Simulation summary

triclinic Ag1 Au1 F8 Pd2 in P1̄, No. 2; r2SCAN+rVV10; effective hole mass for density of states calculations: 5.4 m_e; VB effective density of states at room temperature: 3.1e+20 per cm³; VB1–VB2 splitting in the spin channel of the VBM: 0.00 eV
triclinic As1 Bi1 Co1 O5 in P1̄, No. 2; r2SCAN+U; Néel transition temperature: 11 K; MFA critical temperature Tc: 17 K; Weiss constant θ: -16 K; width of the magnon spectrum: 3.1 meV; maximum magnon propagation speed: 2.0 km s⁻¹; lowest magnon velocity: 0.50 km s⁻¹
trigonal Ir1 O6 Sb1 Sr1 in P3̄1c, No. 163; DFT (r2SCAN); unsigned on-site spin magnetic moment (Ir, w/ SOC): 0.79 Bohr magnetons
monoclinic Nd1 S6 Tm3 in P2₁/m, No. 11, hydrogen interstitial (Hᵢ); r2SCAN, against HSE06's band edges (remark: 4f levels left out); donor transition level below the conduction band minimum: 0.36 eV; energy separation between the deepest defect level and the nearest band edge: 0.36 eV; acceptor charge transition level referenced to the VBM: 1.43 eV
triclinic Bi2 Mn1 Na3 Se6 in P1̄, No. 2; r2SCAN+rVV10; formation energy: -0.88 eV/atom
monoclinic Cu1 Na3 S6 Ti2 in C2/m, No. 12; hybrid DFT (HSE06); computed bandgap energy: 1.15 eV
tetragonal Co5 Fe1 Ga4 in P4/mmm, No. 123; DFT (r2SCAN); total magnetic moment per atom: 0.51 μ_B/atom
PtB in R-3m; r2SCAN+D4; average volume per atom: 11.5 Å³ per atom; vs experiment: PtB (P63/mmc): volume = 9.91 Å³/atom (diffraction)
trigonal As2 Fr2 S6 Sn1 in P3̄m1, No. 164; r2SCAN+rVV10; francium electric field gradient (Vzz): -2.73 ×10²¹ V/m²; quadrupole asymmetry parameter for francium: 0.00; tin electric field gradient (Vzz): -1.52 ×10²¹ V/m²; quadrupole asymmetry parameter for tin: 0.00; arsenic electric field gradient (Vzz): -20.7 ×10²¹ V/m²; quadrupole asymmetry parameter for arsenic: 0.00
orthorhombic Cd1 Cs1 Se3 Sm1 in Cmcm, No. 63; vdW-DF2; formation energy: -1.42 eV/atom
orthorhombic Ba1 Cu1 S3 Y1 in Cmcm, No. 63; DFT (PBEsol); average volume per atom: 22.1 Å³ per atom
Y4NiAl in F-43m; DFT (r2SCAN); position of the reflectivity dip: 670 nm; R at the reflectance dip: 52 %